GGA-PBEsol gives MgCdZn2S4 (P3m1) (remark: without LO-TO splitting) an ω_max(Γ) of 377 1/cm.

r2SCAN+SOC predicts that n-type conduction in chalcopyrite BeSnAs2 (remark: The undoped crystal's own electrons and holes change the coefficient by 10 μV/K or more up to 10¹⁸ per cm³ at 900 K, and the second set's often at heavier doping and lower temperature too. Those values hang on the gap, and on giving electrons and holes the same relaxation time. r2SCAN usually makes a gap too narrow. HSE06 gives these bands a gap of 1.22 eV) has an absolute Seebeck coefficient S(T = 600 K) at doping level N = 1e+18 cm⁻³ of -553 μV/K, an absolute Seebeck coefficient S(T = 600 K) at doping level N = 1e+19 cm⁻³ of -358 μV/K, an absolute Seebeck coefficient S(T = 600 K) at doping level N = 1e+20 cm⁻³ of -186 μV/K and an absolute Seebeck coefficient S(T = 600 K) at doping level N = 1e+21 cm⁻³ of -96 μV/K.

mBEEF predicts that Pb3Cd2S3Te2 (R3m) has an electron effective mass of 0.21 mₑ.

r²SCAN predicts that HP-clinoenstatite magnesium metasilicate has a specific isochoric heat capacity cv at T = 298 K of 0.795 J g⁻¹ K⁻¹.

r²SCAN gives FeCo6Pt12 (R-3) a mean Bader charge on iron atoms of 0.99 e, a mean Bader charge on cobalt atoms of 0.62 e and a mean Bader charge on platinum atoms of -0.39 e.

r2SCAN+rVV10 predicts that a neutral Mg monovacancy in MgYSn2 (I-42m) (32-atom supercell, referenced to the pure elements) has an energy of formation of 1.41 eV.

r²SCAN predicts that SrGa4 (I4/mmm) has a ρ of 5.82 g cm⁻³, an E_hull (compound itself excluded from the hull) of -51 meV atom⁻¹, an atomization energy per atom of 3.11 eV per atom and a N(EF) of 0.19 per eV per atom.

r²SCAN predicts that CuInHfSeS2 (Cmcm) has an electron effective mass of 0.56 mₑ.

r2SCAN+rVV10 gives Y2SnAt2 (R-3m) an E_hull of 0.0 meV atom⁻¹, a ρ of 6.52 g cm⁻³, a formation energy with SOC of -1.088 eV per atom and a DOS(EF) (with SOC) of 0.09 per eV per atom.

DD-RSH-CAM gives a S monovacancy in Y2ZnS4 (Pnma) (Wyckoff position 8d at (0.17, 0.52, 0.25)) (remark: further charges may be stable) a (2+/0) charge transition level above the VBM of 2.51 eV and a (2+/0) charge transition level below the CBM of 1.46 eV.

r2SCAN+rVV10 predicts that BiSn4S7 (Cm) has a Bi 6s partial density of states at the Fermi level per eV per Bi atom of 0.037, a Bi 6p partial density of states at the Fermi level per eV per Bi atom of 0.23, a Sn 5s partial density of states at the Fermi level per eV per Sn atom of 0.29, a Sn 5p partial density of states at the Fermi level per eV per Sn atom of 0.058 and a S 3p partial density of states at the Fermi level per eV per S atom of 0.28.

r²SCAN predicts that NiSi2 on CdSe(000-1) has an areal energy density of the interface of 0.95 J/m^2.

HSE predicts that the K2CuNbS4(010) surface (Fddd) (2 S termination above K2CuNb, from the bulk band edges) has an E_vac − E_CBM of 3.06 eV.

r²SCAN predicts that Cu3N (Pm-3m) has an E_hull of 242 meV atom⁻¹, an atomization energy per atom of 3.88 eV per atom and a ρ of 6.26 g cm⁻³. When Cu3N (Pm-3m) is measured, the density is 5.84 g/cm³ (D0_9).

HSE predicts that the (001) surface plane of CdS (cadmium sulphide) (P42/mnm) (d_slab = 10.4 Å) has a calculated minimum direct band gap of 2.510 eV. Measurements on bulk CdS (P63mc) find a band gap of 2.58 eV (at 1.3 K).

r2SCAN+rVV10 predicts that C12H12N2O2S2 (P-1) has an E_hull of 200 meV atom⁻¹, an atomization energy per atom of 4.89 eV per atom and a ρ of 1.59 g cm⁻³.